{"formula": "TiTa2O6", "sg": "No. 136", "case": "at 300 K", "xc": "r2SCAN+U", "50% quantile of the κ_L-weighted phonon frequency distribution for a 100 nm grain size [1/cm]": 94, "90% quantile of the κ_L-weighted phonon frequency distribution for a 100 nm grain size [1/cm]": 266}
{"formula": "A-La2O3", "xc": "DFT (PBEsol)", "formation energy from the elements [eV atom⁻¹]": -3.49, "measured": "formation enthalpy = -1793 kJ/mol (trigonal)"}
{"formula": "Nb2Ru", "sg": "No. 164", "xc": "DFT (PBEsol)", "wavenumber of the lowest-lying optical phonon at the Brillouin zone centre (negative if imaginary) [1/cm]": 168.2}
{"formula": "NbNi2", "sg": "No. 191", "case": "on the lattice of MoNi2", "xc": "BEEF-vdW", "remark": "without LO-TO splitting", "top zone-centre optical mode [1/cm]": 292}
{"formula": "La2Zn6Ge3", "sg": "No. 189", "case": "positive charge carriers (holes)", "xc": "r2SCAN + spin-orbit coupling", "remark": "The undoped crystal's own electrons and holes change the coefficient by 10 μV/K or more up to 10²⁰ per cm³ at 300 K, up to 10²⁰ at 600 K and up to 10²¹ at 900 K, and the second set's often at heavier doping and lower temperature too. Those values, of which some even have their sign reversed, hang on the overlap, and on giving electrons and holes the same relaxation time. r2SCAN can close a real gap. HSE06 gives these bands no gap", "maximum S²σ/τ at room temperature [×10¹⁰ W/(m K² s)]": 8.7, "maximum S²σ/τ at 600 K [×10¹⁰ W/(m K² s)]": 22, "maximum S²σ/τ at 900 K [×10¹⁰ W/(m K² s)]": 25}
{"formula": "ScInS2", "sg": "No. 166", "case": "S_i", "xc": "DD-RSH-CAM", "remark": "further charges may be stable", "ε(2-/0) − E_v [eV]": 0.57, "E_c − ε(2-/0) [eV]": 0.31}
{"formula": "Ca3Cu3Ge", "sg": "No. 12", "xc": "DFT (r2SCAN)", "mean Bader basin volume V_Bader of Ca [Å³]": 15.4, "mean Bader basin volume V_Bader of Cu [Å³]": 26.8, "mean Bader basin volume V_Bader of Ge [Å³]": 26.0}
{"formula": "TaCrAl", "sg": "No. 74", "xc": "DFT (r2SCAN)", "ρλ along the worst axis [×10⁻¹⁶ Ω m²]": 32.5}
{"formula": "Ba2Ni7F18", "sg": "No. 2", "xc": "hybrid DFT (HSE06)", "calculated band gap E_g [eV]": 5.98}
{"formula": "Gd2YMg3Pd2Au", "sg": "No. 38", "xc": "DFT (r2SCAN)", "mean Bader basin volume V_Bader of Gd [Å³]": 20.1, "mean Bader basin volume V_Bader of Y [Å³]": 17.5, "mean Bader basin volume V_Bader of Mg [Å³]": 8.1, "mean Bader basin volume V_Bader of Pd [Å³]": 37.1, "mean Bader basin volume V_Bader of Au [Å³]": 43.5}
{"formula": "CdGeN2", "sg": "No. 33", "case": "Ge_i", "xc": "hybrid DFT (HSE06)", "remark": "further charges may be stable", "ε(0/+) − E_v [eV]": 2.25, "E_c − ε(0/+) [eV]": 0.02}
{"formula": "C5H6AgNO3", "sg": "No. 14", "xc": "r2SCAN+rVV10", "average net Bader charge per Ag atom [e]": 0.66, "average net Bader charge per C atom [e]": 0.72, "average net Bader charge per O atom [e]": -1.24, "average net Bader charge per N atom [e]": -1.31, "average net Bader charge per H atom [e]": 0.13}
{"formula": "K2Mo2O5(SeO3)2", "sg": "No. 62", "xc": "r2SCAN shifted to the HSE06 gap", "a-axis refractive index at 589 nm": 2.12, "index of refraction along b at a wavelength of 589 nm": 2.08, "refractive index along the c axis at 589 nm": 1.96}
{"formula": "Ta2CrFe", "sg": "P4/mmm", "xc": "hybrid DFT (HSE06)", "remark": "doubtful", "formation energy from the elements [eV atom⁻¹]": 0.20}
{"formula": "Cu4NiS4", "sg": "No. 121", "xc": "DFT (r2SCAN)", "Fermi-level density of states [per eV per atom]": 0.60}
{"formula": "RuPtNiAl3", "sg": "No. 99", "xc": "PBEsol+DMFT", "largest persistent d-electron local moment in the paramagnet [μ_B]": 0.033, "maximum instantaneous local moment of a d shell [μ_B]": 1.346, "quasiparticle mass renormalization": 1.091}
{"formula": "Li2HPO4", "sg": "No. 31", "xc": "DFT (r2SCAN)", "average net Bader charge per Li atom [e]": 0.90, "average net Bader charge per H atom [e]": 0.64, "average net Bader charge per P atom [e]": 3.85, "average net Bader charge per O atom [e]": -1.58}
{"formula": "bcc SF6", "sg": "Im-3m", "xc": "DFT (LDA)", "cell volume per atom [Å³ per atom]": 12.5, "measured": "SF6 (C2/m): volume = 12.64 Å³/atom (diffraction)"}
{"formula": "TiNi14Zn", "sg": "No. 123", "xc": "r2SCAN + spin-orbit coupling", "μ_orb of Ti (spins ∥ c) [μ_B]": -0.005, "Ti orbital moment for magnetization along the a axis [μ_B]": -0.007}
{"formula": "ordered Mg0.5Cd0.5Se0.5S0.5", "sg": "No. 25", "case": "-1.5% biaxial strain in the (001) plane", "xc": "DFT (r2SCAN)", "wavenumber of the lowest-lying optical phonon at the Brillouin zone centre (negative if imaginary) [1/cm]": 40.89}
{"formula": "NbWMn4", "sg": "No. 216", "xc": "DFT (r2SCAN)", "density of states at the Fermi level with spin-orbit coupling [per eV per atom]": 1.17, "cohesive energy including spin-orbit coupling [eV atom⁻¹]": 4.40}
{"formula": "Ca2AgSi3", "sg": "No. 70", "xc": "DFT (r2SCAN)", "Ca 3d PDOS at E_F (states/eV/Ca atom)": 0.19, "Ag 4d PDOS at E_F (states/eV/Ag atom)": 0.020, "Si 3p PDOS at E_F (states/eV/Si atom)": 0.16}
{"formula": "Ca2LaPt2PdGe3", "sg": "No. 38", "xc": "DFT (PBEsol)", "density [g/cc]": 8.738, "average nearest-neighbour interatomic distance [angstrom]": 2.749, "lattice parameter a [angstrom]": 4.064, "cell length b [angstrom]": 12.30, "lattice constant c [angstrom]": 7.100}
{"formula": "La3CuSiS7", "sg": "No. 173", "case": "Cu_Si, in the growth that favours it most", "xc": "r2SCAN with HSE06 band edges", "defect formation energy E^f for a mid-gap Fermi level [eV]": 0.78}
{"formula": "I4/mmm MoSi2(110) on P63/mmc MoTe2(0001), fit 2", "xc": "r2SCAN+rVV10", "remark": "this method failed a lab check: work of separation", "ideal work of separation [J/m^2]": 0.801}
{"formula": "Mo2NCl8", "sg": "P2/c", "xc": "r2SCAN+U+rVV10", "largest local spin moment inside an integration sphere [μ_B]": 0.65, "min E(other magnetic orders) − min E(altermagnetic orders) [meV per magnetic atom]": -2.6}
{"formula": "Lu6WO12", "sg": "No. 148", "xc": "DFT (r2SCAN)", "lattice thermal conductivity along the a axis at room temperature from the Boltzmann transport equation with r2SCAN [W/(m K)]": 3.71, "phonon thermal conductivity along b at room temperature from r²SCAN Boltzmann transport calculations [W/(m K)]": 3.71, "c-axis lattice thermal conductivity at room temperature from the Boltzmann transport equation with r2SCAN [W/(m K)]": 4.87, "phonon MFP at 50% of cumulative κ_L at room temperature from the Boltzmann transport equation with r2SCAN [nm]": 52.5, "isotopically pure average lattice thermal conductivity at room temperature (r2SCAN, BTE) [W/(m K)]": 4.10, "4ph scattering rate Γ_4ph normalised by the total rate for heat-carrying modes at room temperature (BTE with r2SCAN force constants) [%]": 13.0}
{"formula": "Sc6BiAs2Se3", "sg": "No. 12", "xc": "DFT (r2SCAN)", "formation energy from the elements [eV atom⁻¹]": -1.59}
{"formula": "Hf2OsSi2", "sg": "P4/mbm", "case": "(312) surface", "xc": "DFT (r2SCAN)", "E_surf [J/m^2]": 2.31}
{"formula": "TaNb3Se6", "sg": "P6322", "xc": "DFT (r2SCAN)", "mean Bader basin volume V_Bader of Ta [Å³]": 15.3, "mean Bader basin volume V_Bader of Nb [Å³]": 14.7, "mean Bader basin volume V_Bader of Se [Å³]": 24.9}
{"formula": "La2CuSiAl6", "sg": "P4mm", "xc": "LAK", "cell volume per atom [Å³ per atom]": 20.2}
{"formula": "C20H22N4O6S2", "sg": "P-1", "xc": "r2SCAN + spin-orbit coupling", "SOC-induced valence-band spin splitting [meV]": 0.00, "k-linear spin-splitting coefficient of the valence band [eV Å]": 0.00, "CB spin splitting [meV]": 0.00, "k-linear conduction-band spin-splitting coefficient [eV Å]": 0.00}